We ran DFT (r2SCAN) on Al1 Co6 Fe5 [#71] and found that its mass per unit volume is 7.97 g/cc, its decomposition energy (negative if stable) is 1 meV/atom, its crystal binding energy relative to isolated atoms is 4.89 eV per atom and its DOS(E$_F$) is 0.19 per eV per atom.

When Cs3Li2CeBr8 [P-3m1] is calculated with r²SCAN+U, the zz component of the Li electric-field-gradient tensor in its principal axis system is -0.173 ×10²¹ V/m², the Li-site field-gradient asymmetry parameter is 0.00, the magnitude of e²qQ/h at the Li site is 0.167 MHz and the highest NQR transition frequency for Li is 0.084 MHz.

When W2CoP3 [C2/m] is calculated with DFT (r2SCAN), the minimum Co–P interatomic distance is 2.23 Å and the minimum W–P interatomic distance is 2.41 Å.

When Co1 Ge1 Hf2 [#38] is calculated with DFT (r2SCAN), the formation energy is -0.56 eV per atom.

We ran hybrid DFT (HSE06) on Ag3 Hf1 S8 Sc3 [#12] and found that its calculated smallest direct band-gap energy E$_g$,dir is 2.17 eV, its calculated band gap including spin-orbit coupling is 2.03 eV and its calculated direct gap E$_g$,dir with spin-orbit coupling included is 2.16 eV.

We ran revPBE+D3 on L21 Ni$_2$NbSn and found that its speed of sound for longitudinal waves is 5.14 km s⁻¹, its shear sound velocity is 2.20 km s⁻¹ and its θ$_D$ is 292 K. As measured, it has a Debye temperature of 208 K (calorimetric, low-temperature specific heat).

We ran r²SCAN+rVV10 on melt-quenched amorphous Ta$_{22.5}$Al$_{4.9}$Zr$_3$O$_{69.6}$ (remark: a learned potential made the glass) and found that its high-frequency dielectric constant is 4.10 and its static dielectric constant is 19.0.

When a sulfur monovacancy in Ir1 P1 S1 [#198] is calculated with r²SCAN with HSE06 band edges, the transition level ε(2−/−) measured from the VBM is 2.50 eV and the transition level ε(2−/−) measured down from the CBM is 0.21 eV.

We ran DFT (r2SCAN) on Zr6FeZn [I4/mmm] and found that its average atomic basin volume of zirconium from Bader analysis is 20.5 Å^3, its average atomic basin volume of iron from Bader analysis is 20.5 Å^3 and its average atomic basin volume of zinc from Bader analysis is 20.0 Å^3.

When B3 Ni6 Zn1 [#36] is calculated with DFT (r2SCAN), the interband ε$_2$ at 0.5 eV is 110, the interband ε$_2$ at 0.75 eV is 55, the interband ε$_2$ at 1 eV is 37, the interband ε$_2$ at 1.25 eV is 28, the interband ε$_2$ at 1.5 eV is 24 and the interband ε$_2$ at 2 eV is 18.

We ran MS0 on Al1 Ga1 Sb2 [#160] and found that its cell volume per atom is 29.2 Å³ per atom.

We ran DFT-PBEsol on TaNbW2Mo8 [P-1] (-1.2% biaxial strain in the (100) plane) and found that its lowest optical phonon frequency at Γ (imaginary shown as negative) is 131.5 cm^-1.

We ran r²SCAN+SOC on the (001) surface of SrLa5In6 [Immm] (8.3 Å film) and found that its density of states within about 0.2 eV of the Fermi energy is 1.218 states/eV per atom.

When Ag1 Cl6 Eu1 K2 [#166] is calculated with r²SCAN+rVV10, the mean energy of the filled europium 4f states measured from the Fermi level is -0.98 eV, the Cl 3p orbital occupancy per atom is 5.5 and the mean energy of the filled chlorine 3p states measured from the Fermi level is -2.50 eV.

When Ba1 Cd1 O2 [#62] is calculated with DFT (r2SCAN), the α$_e$ is 1.48, the electron-polaron binding energy E$_b$ is 78 meV, the effective mass of the electron polaron is 0.43 mₑ, the Fröhlich electron-phonon coupling parameter for holes is 3.79 and the hole polaron stabilization energy is 207 meV.

When Mn1 Mo1 O6 Sr2 [#15] is calculated with r²SCAN+U shifted to the HSE06 gap, the long-wavelength refractive index is 2.31, the optical permittivity ε$_{opt}$ is 5.36, the index of refraction n for 589 nm light is 2.75, the long-wavelength refractive-index anisotropy is 0.046, the optical birefringence at 589 nm is 0.342 and the direct absorption edge (α = 1 μm⁻¹) is 1.96 eV.

We ran DFT (r2SCAN) on F1 H3 K1 O4 P1 [#14] and found that its electron mass 18° off the c-axis is 0.51 mₑ, its effective mass of electrons along the crystallographic b axis is 0.53 mₑ and its electron effective mass m* along a direction tilted 18° from the reciprocal axis a* is 0.56 mₑ.

We ran r²SCAN+rVV10 shifted to the HSE06 gap on lead fluoride iodide [#129] and found that its refractive index for 589 nm light polarised normal to the c axis is 2.58 and its index of refraction along c at a wavelength of 589 nm is 2.25.

We ran r²SCAN+rVV10 on Y2Ti2O5Te2 [I4/mmm] (at 600 K) (remark: metallic, and in good metals electrons carry most of the heat; the lattice part leaves out scattering by electrons, so may be too high) and found that its phonon thermal conductivity along the a axis is 4.0 W m-1 K-1 and its lattice thermal conductivity along [010] is 4.0 W m-1 K-1.

We ran DFT (r2SCAN) on TiV3Al2C2 [P3m1] and found that its average atomic basin volume of titanium from Bader analysis is 9.8 Å^3, its average atomic basin volume of vanadium from Bader analysis is 10.3 Å^3, its average atomic basin volume of aluminum from Bader analysis is 17.9 Å^3 and its average atomic basin volume of carbon from Bader analysis is 10.9 Å^3.

We ran DFT (r2SCAN) on Ba8 Ge2 Si1 [#12] and found that its bulk-to-shear modulus ratio is 1.74, its longitudinal speed of sound is 2.57 km s⁻¹, its shear sound velocity is 1.47 km s⁻¹, its Debye-averaged speed of sound is 1.63 km s⁻¹, its θ$_D$ is 139 K and its minimum lattice thermal conductivity κ$_{min}$ is 0.25 W m-1 K-1.

When CoSn2 [I4/mcm] (+3% uniaxial strain along [110], other dimensions held) is calculated with DFT-PBEsol, the lowest optical phonon frequency at Γ (imaginary shown as negative) is 96.78 cm^-1.

We ran DFT (r2SCAN) on Ba1 Cu1 Hf2 P4 [#63] and found that its cell volume per atom is 20.9 Å³ per atom.

When C2/m As2Te3(201) on I4/mmm Ca2ZnN2(001) is calculated with r²SCAN+rVV10 with HSE06 band edges, the valence-band edge of the film above that of the substrate is -0.36 eV and the conduction-band edge of the film above that of the substrate is -1.29 eV.